Calculated properties

According to r2SCAN+U, NiPb3F4 (space group P-43m, #215) (remark: the magnetic order is undecided) has a largest site-resolved magnetic moment of 0.11 μB, a saturation magnetization of 0.01 T, a magnitude of the spin polarization at the Fermi level of 4 % and an E(lowest non-FM order) − E(FM) of 0.0 meV per magnetic atom.
At the DFT-r2SCAN level, VMn2S3 (space group P6_3/mcm, #193) shows a largest site-resolved magnetic moment of 4.24 μB, a saturation magnetization of 0.00 T and an E(lowest non-FM order) − E(FM) of -215 meV per magnetic atom.
According to r2SCAN+U, KMnPO4 (space group R-3) has a largest site-resolved magnetic moment of 4.23 μB, a saturation magnetization of 0.00 T and an E(lowest non-FM order) − E(FM) of -77 meV per magnetic atom.
At the r2SCAN+U level, V3O7 (space group P63/m) (remark: the magnetic order is undecided) shows a largest site-resolved magnetic moment of 0.28 μB, a saturation magnetization of 0.08 T, a magnitude of the spin polarization at the Fermi level of 100 % and an E(lowest non-FM order) − E(FM) of 1 meV per magnetic atom.
At the r2SCAN+rVV10 level, CrI2 (space group P312) shows a largest site-resolved magnetic moment of 3.87 μB, a saturation magnetization of 0.49 T, a magnitude of the spin polarization at the Fermi level of 100 % and an E(lowest non-FM order) − E(FM) of 23 meV per magnetic atom. Experimentally, CrI2 (Cmc21) has an ordered moment of 2.95 μB (for Cr, 8 K, time-of-flight neutron powder diffraction).
At the r2SCAN+rVV10 level, Co4Ta7B7Te2 (space group Cm, #8) (remark: the magnetic order is undecided) shows a largest site-resolved magnetic moment of 0.44 μB.
At the r2SCAN+U level, MoCrF6 (space group R-3, #148) shows a largest site-resolved magnetic moment of 2.38 μB, a saturation magnetization of 0.00 T and an E(lowest non-FM order) − E(FM) of -8 meV per magnetic atom.
At the DFT-PBE level, PdRhMn2 (space group Fm-3m, #225) shows a largest site-resolved magnetic moment of 3.78 μB, a saturation magnetization of 0.00 T, a magnitude of the spin polarization at the Fermi level of 0.0 % and an E(lowest non-FM order) − E(FM) of -52 meV per magnetic atom.